First-principles data

We ran optB86b-vdW on cubic krypton (Kr) (space group Im-3m) (under an applied pressure of 2 GPa) and found that its calculated minimum direct energy gap is 7.351 eV. Measurements on Kr (solid, Fm-3m) at ambient pressure find a band gap of 11.7 eV.

We ran PET-MAD-S 1.6 (machine-learned potential) on trigonal SnGe₃C₂ (space group P3m1) and found that its formation energy per atom is 0.60 eV per atom.

When trigonal Fr₃KSe₂O₆ (space group P-3m1) is calculated with hybrid DFT (HSE06), the calculated direct band gap is 5.43 eV, the calculated fundamental gap including spin–orbit effects is 5.36 eV and the calculated minimum direct band gap with spin-orbit coupling is 5.40 eV.

When the random-alloy phase of Al₀.₁₂₅Sc₁.₈₇₅O₃ (space group Ia-3) is calculated with DFT (r2SCAN) (remark: The cell didn't keep the structure that is given, since the atoms of one kind of site moved 0.12 Å together, so its values are those of a distorted form), the volume is 11.7 Å^3/atom.

We ran DFT (r2SCAN) on tetragonal In₂Cu₄VTi (space group P4/mmm) and found that its net magnetic moment μ is 0.00 μB/atom.

When orthorhombic CrY₂SbO₇ (space group Imma) is calculated with r2SCAN+U, the net magnetic moment μ is 0.27 μB/atom. When CrY2SbO7 (pyrochlore, Cr/Sb disordered, Fd-3m) is measured, the saturation moment per atom is 0.2355 μB (powder, in a saturating field, SQUID magnetometry).

We ran DFT (r2SCAN) on tetragonal Be₄CdTe₅ (space group I-4m2) (remark: signs depend on the cell's orientation) and found that its d31 coefficient for second-harmonic generation is -15.2 pm/V.

When shandite-type Pb₂Rh₃S₂ (biaxially strained by +1.6% in the (0001) plane, cell otherwise fixed) is calculated with DFT-PBEsol, the calculated energy band gap is 0.00 eV.